First-principles data

r²SCAN + SOC run on Cs2RbOF (Cmcm) finished: r2SCAN gap with the coupling = 2.09 eV
r²SCAN+U run on Co4 In1 O8 (Cm, monoclinic) finished: effective density of valence states at 300 K = 7.4e+20 per cm³, distance to the next valence band of its spin = 0.09 eV, distance to the valence top of the other spin = 0.01 eV
DFT (r2SCAN) run on InZrN2 (Imma) finished: theoretical band gap = 0.0 eV
r²SCAN + SOC run on Ag2 Be1 Sn1 Te4 (I4̄2m, tetragonal), p-type carriers (remark: The undoped crystal's own electrons and holes change the coefficient by 10 μV/K or more up to 10²⁰ per cm³ at 300 K, up to 10²⁰ at 600 K and up to 10²¹ at 900 K, and the second set's often at heavier doping and lower temperature too. Those values, of which some even have their sign reversed, hang on the overlap, and on giving electrons and holes the same relaxation time. r2SCAN can close a real gap) finished: Seebeck coefficient at 600 K (doping 1e+18 per cm³) = -9 μV/K, Seebeck coefficient at 600 K (doping 1e+19 per cm³) = -5 μV/K, Seebeck coefficient at 600 K (doping 1e+20 per cm³) = 35 μV/K, Seebeck coefficient at 600 K (doping 1e+21 per cm³) = 82 μV/K
r²SCAN+rVV10 run on Cu1 I3 Li2 (Cmc2₁, orthorhombic) finished: bulk modulus = 23 GPa
hybrid DFT (HSE06) run on KBOC (K₃B₆O₁₀Cl) (R3m, rhombohedral) finished: lattice constant a = 10.071 Å, lattice constant c = 8.978 Å; vs measured: a = 10.075, c = 8.864 Å (296 K, diffraction)
DFT (r2SCAN) run on ordered Mg₀.₁₂₅Cd₀.₈₇₅O (P3m1, trigonal) finished: distance to the next valence band = 0.00 eV
r²SCAN+rVV10 shifted to the HSE06 gap run on As2 S4 Sr1 (P1, triclinic) finished: refractive index at 589 nm (at 17° from c) = 2.57, refractive index at 589 nm (nearly perpendicular to the ac plane) = 2.96, refractive index at 589 nm (at 15° from a) = 3.35
hybrid DFT (HSE06) run on Mg1 Mo2 Si2 (P4/mbm, tetragonal), Ti_Mo, substituted fraction x = 1/12 finished: density of states within about 0.4 eV of the Fermi level = 0.127 states/eV per atom
DFT (r2SCAN) run on CaTaO2N (I4/mcm) finished: shear modulus = 131 GPa, Young's modulus = 322 GPa, Poisson ratio = 0.23, density = 7.30 g/cm³, hydrostatic bulk modulus = 196 GPa, universal anisotropy index = 0.30
HSE06+BSE run on F4 Sb1 Tl1 (C2, monoclinic), (001) plane strained biaxially by +2% finished: binding energy of the lowest direct exciton = 1.302 eV, energy of the lowest bright exciton = 4.135 eV, refractive index at 589 nm with excitons = 1.855
r²SCAN shifted to the HSE06 gap run on BiTa2O6F (Imma) finished: refractive index at 589 nm (along a) = 2.23, refractive index at 589 nm (along b) = 2.24, refractive index at 589 nm (along c) = 2.19